Calculated properties

C$_5$H$_7$N$_3$ (P2$_1$2$_1$2$_1$, orthorhombic) was studied in r2SCAN+rVV10, where its electron mass (along a) equals 1.6 m_e, its electron mass (along b) equals 13 m_e and its electron mass (along c) equals 29 m_e.

Within r2SCAN, 15R-ZnS (R3m, rhombohedral) (calculated at 300 K) is found to have a median free path (heat carriers) of 320 nm, a median speed (heat carriers) of 2.7 km/s and a median lifetime (heat carriers) of 130 ps.

type-VIII clathrate Sn was studied in HSE06, where its magnetic moment equals 0.00 μB/atom.

Within r2SCAN, SrLa$_2$In$_3$ intermetallic (P4/mmm, tetragonal) is found to have a states at the Fermi level per eV per atom of its element (Sr 4d) of 0.39, a states at the Fermi level per eV per atom of its element (La 5d) of 0.77, a states at the Fermi level per eV per atom of its element (La 4f) of 0.075, a states at the Fermi level per eV per atom of its element (In 5s) of 0.041 and a states at the Fermi level per eV per atom of its element (In 5p) of 0.33.

Within r2SCAN, In$_4$SnBi intermetallic (Pmma, orthorhombic) is found to have a mean Bader charge (In) of 0.13 e, a mean Bader charge (Sn) of -0.18 e and a mean Bader charge (Bi) of -0.34 e.

FrCr(CO$_3$)$_2$ (R$\bar{3}$, rhombohedral) was studied in HSE06, where its sizes of the largest moments within atomic spheres (Cr) equals 2.49 μB.

Within HSE06, Zn on Sr's site in Sr2ZnMoO6 (I4/m) is found to have a transition level above valence band (+3/+2) of 0.95 eV, a transition level below conduction band (+3/+2) of 2.69 eV, a transition level above valence band (+2/0) of 1.25 eV and a transition level below conduction band (+2/0) of 2.40 eV.

Within r2SCAN, the (001) surface of MgPt5P (P4/mmm) (ending in half a plane of P over 2 Pt) is found to have a surface energy of 1.39 J/m2.

Within r2SCAN, Zr2BiS (R3m) is found to have a field gradient Vzz (Bi) of -14.0 ×10²¹ V/m², a field gradient's asymmetry (Bi) of 0.00, a quadrupole coupling size (Bi) of 143 MHz, a highest NQR line (Bi) of 23.8 MHz, a field gradient Vzz (S) of -1.60 ×10²¹ V/m² and a field gradient's asymmetry (S) of 0.00.

Ba2CuGa7 (P4mm) was studied in r2SCAN, where its shear modulus equals 33.0 GPa, its Young's modulus equals 82.7 GPa, its Poisson ratio equals 0.25, its density equals 6.30 g/cm³, its hydrostatic bulk modulus equals 56.0 GPa and its universal anisotropy index equals 0.17.

Within r2SCAN+rVV10 with HSE06 band edges, Tb on Cd's site in Cd5SeS4 (R3m) (site 3a at 0 0 0.8, in the growth that favours it most) (remark: further charges may be stable) is found to have a formation energy with Fermi level at valence band top (charge +1) of -0.35 eV and a formation energy with Fermi level at valence band top (charge 0) of 1.34 eV.

Within r2SCAN+rVV10, zinc aluminum arsenide (Zn$_3$AlAs$_3$) (P6$_3$mc, hexagonal) is found to have a density of 5.13 g/cm³, an energy above competing phases of 35 meV/atom and a cohesive energy of 2.85 eV/atom.

Li2PdPb2 (Fddd) was studied in r2SCAN, where its quadrupole coupling size (Pd) equals 5.47 MHz, its highest NQR line (Pd) equals 1.64 MHz, its field gradient Vzz (Pb) equals 32.4 ×10²¹ V/m² and its field gradient's asymmetry (Pb) equals 0.84.

An O-site vacancy in pyrochlore Tm$_2$Ti$_2$O$_7$ (48f site, fractional coordinates 0.42, 0.12, 0.12) was studied in DD-RSH-CAM (remark: further charges may be stable; 4f levels left out), where its transition level above valence band (+2/0) equals 4.47 eV and its transition level below conduction band (+2/0) equals 0.98 eV.

Sr2LuRuO6 (P21/c) was studied in r2SCAN, where its elastic constant (C44) equals 74.9 GPa, its elastic constant (C55) equals 69.8 GPa, its elastic constant (C66) equals 96.9 GPa, its elastic constant (C15) equals -3.2 GPa, its elastic constant (C25) equals 0.7 GPa and its elastic constant (C35) equals 0.8 GPa.

A Pt-for-Ir substitution in YTiNbIr$_2$ intermetallic (I$\bar{4}$m2, tetragonal) (1 of 10 replaced) was studied in HSE06 (remark: doubtful: it includes the strain energy of another functional's geometry), where its substitution energy equals -0.08 eV.

Within r2SCAN, the inner-shell 2p electrons of Fe atoms in calcium iron nitride (Ca$_3$Fe$_3$N$_5$) (P$\bar{1}$, triclinic) (reference: LaFePO, in space group 129) is found to have an initial state part of the shift of 1.04 eV.

amorphous Ge37Te50Se13 was studied in r2SCAN+rVV10 (remark: a learned potential made the glass; its conductivities tend to be high), where its Cahill-Pohl minimum thermal conductivity at 300 K equals 0.27 W/(m K), its Cahill-Pohl minimum thermal conductivity at high temperature equals 0.28 W/(m K), its longitudinal speed of sound equals 2.40 km/s and its transverse speed of sound equals 1.31 km/s.

rutile SnO2 (P42/mnm) was studied in QSGW, where its calculated smallest direct gap equals 3.929 eV. Measurements on it find a band gap of 3.6 eV (tetragonal).

Within r2SCAN+rVV10, VO(AsO$_4$) (P4/n, tetragonal) is found to have a bulk modulus of 54 GPa.

Li$_2$TiTeO$_6$ (Pnn2, orthorhombic) was studied in r2SCAN+rVV10, where its calculated band gap equals 3.00 eV. Experiment gives it a band gap of 3.67 eV.

copper palladium sulfide (CuPd$_2$S$_4$) (Cmmm, orthorhombic) was studied in r2SCAN, where its interband ε2 (3 eV) equals 8.3 and its interband ε2 (5 eV) equals 3.5.

scandium nickel silicide (ScNi$_6$Si$_4$) (P$\bar{6}$m2, hexagonal) was studied in r2SCAN, where its nearest neighbours (Ni–Si) equals 2.24 Å and its nearest neighbours (Sc–Si) equals 2.82 Å.

Within HSE06, V3Mn (Cmmm) is found to have a lowest optical phonon at the zone centre (negative if imaginary) of 156.3 cm⁻¹.